{"formula": "thiospinel Ti2CuS4", "sg": "Fd-3m, #227", "xc": "r²SCAN", "energy above hull [meV/atom]": 0.0, "cohesive energy [eV/atom]": 4.94, "states at Fermi level [per eV per atom]": 0.46, "unenhanced Sommerfeld coefficient [mJ/(mol K²)]": 7.56, "density [g/cm³]": 3.84, "lab value": "Sommerfeld coefficient 23.87 mJ/(mol K²) (below 10 K, by relaxation calorimetry, on a polycrystal)"}
{"formula": "PtP2S6", "sg": "C2", "xc": "r2SCAN+rVV10", "vibrational entropy (50 K) [J/(mol K)]": 19.8, "vibrational entropy (100 K) [J/(mol K)]": 63.9, "vibrational entropy (200 K) [J/(mol K)]": 152.1, "vibrational entropy (298 K) [J/(mol K)]": 221.4, "vibrational entropy (600 K) [J/(mol K)]": 363.6, "vibrational entropy (1000 K) [J/(mol K)]": 474.3}
{"formula": "Pt4Hf3Sc", "sg": "Pm, #6", "xc": "r²SCAN", "energy above hull [meV/atom]": 19, "cohesive energy [eV/atom]": 6.96, "states at Fermi level [per eV per atom]": 0.74, "unenhanced Sommerfeld coefficient [mJ/(mol K²)]": 13.84, "density [g/cm³]": 15.16, "formation energy with spin-orbit coupling [eV/atom]": -1.222}
{"formula": "RhZr8", "sg": "I4/mmm, #139", "case": "keeping the Nb8Rh lattice", "xc": "PBEsol+DMFT", "electronic heat capacity coefficient γ [mJ/(mol K²)]": 26.613}